Q: What does DFT (r2SCAN) give for NbO₄Rh in I4₁md, no. 109?
A: The electronic permittivity is 8.63, the ionic permittivity is 31.7, the refractive index is 2.94, the birefringence is 0.044, the reflectance below the gap is 0.242 and the electronic polarisability is 11.5 Å³ per formula unit.

Task: estimate the r2SCAN and r2SCAN+rVV10 result for Br₆DyLiRb₂ in Fm3̄m, no. 225 (remark: has imaginary modes).
Answer: electronic permittivity 3.08, refractive index 1.76, birefringence 0.000, reflectance below the gap 0.075, electronic polarisability 31.2 Å³ per formula unit and highest polar longitudinal frequency 269 cm-1

Task: estimate the r2SCANh result for ordered Ba₀.₅Sr₀.₅ZrSe₀.₅S₂.₅ in P2₁/m, no. 11.
Answer: electronic permittivity 6.48, lowest optical vibration at Γ 49 cm⁻¹ and highest vibration at Γ, with the longitudinal shift 383 cm⁻¹

Task: estimate the r2SCAN+U and HSE06 result for CrTaO4 in I41md.
Answer: electronic permittivity 4.94, ionic permittivity 21.6, refractive index 2.22, birefringence 0.112, reflectance below the gap 0.144 and electronic polarisability 8.86 Å³ per formula unit

Task: estimate the hybrid DFT (HSE06) result for FMnP in P1̄, no. 2.
Answer: electronic permittivity 8.67, refractive index 2.94, birefringence 1.883, reflectance below the gap 0.243 and electronic polarisability 8.22 Å³ per formula unit

Q: What does DFT (r2SCAN) give for Lu3Y13O24 in C2?
A: The electronic permittivity is 3.77, the ionic permittivity is 9.01, the refractive index is 1.94, the birefringence is 0.002, the reflectance below the gap is 0.103 and the electronic polarisability is 67.5 Å³ per formula unit.

Task: estimate the r2SCAN+U and HSE06 result for Ca₂CrNbO₆ in I4/m, no. 87 (remark: has imaginary modes).
Answer: electronic permittivity 4.68, refractive index 2.16, birefringence 0.026, reflectance below the gap 0.135, electronic polarisability 15.2 Å³ per formula unit and highest polar longitudinal frequency 836 cm-1

Q: What does hybrid DFT (HSE06) give for BeCdTe₂ in P4̄m2, no. 115?
A: The electronic permittivity is 7.06, the refractive index is 2.66, the birefringence is 0.060, the reflectance below the gap is 0.205 and the electronic polarisability is 17.9 Å³ per formula unit.

Q: What does hybrid DFT (HSE06) give for Co2As2O5 in P-1?
A: The electronic permittivity is 3.87, the refractive index is 1.97, the birefringence is 0.096, the reflectance below the gap is 0.106 and the electronic polarisability is 14.1 Å³ per formula unit.

Task: estimate the DFT (r2SCAN) result for Cu4HfS4 in I-42m.
Answer: electronic permittivity 7.66, ionic permittivity 1.38, refractive index 2.77, birefringence 0.035, reflectance below the gap 0.220 and electronic polarisability 27.0 Å³ per formula unit

Q: What does DFT (r2SCAN) give for Pb₂ZrTiO₆ (lead zirconate titanate 50/50) in Cm, no. 8?
A: The electronic permittivity is 5.79, the ionic permittivity is 83.2, the refractive index is 2.41, the birefringence is 0.137, the reflectance below the gap is 0.170 and the electronic polarisability is 20.3 Å³ per formula unit.
When PbZr0.5Ti0.5O3 (alloy, P4mm) is measured, the refractive index is 2.54 (film, ellipsometry at 633 nm). When PbZr0.5Ti0.5O3 (perovskite, P4mm) is measured, the electronic permittivity is 5.64 (film, spectroscopic ellipsometry).

Q: What does HSEsol give for CsCuZnTiSe4 in Ama2?
A: The electronic permittivity is 4.85, the lowest optical vibration at Γ is 33 cm⁻¹ and the highest vibration at Γ, with the longitudinal shift is 384 cm⁻¹.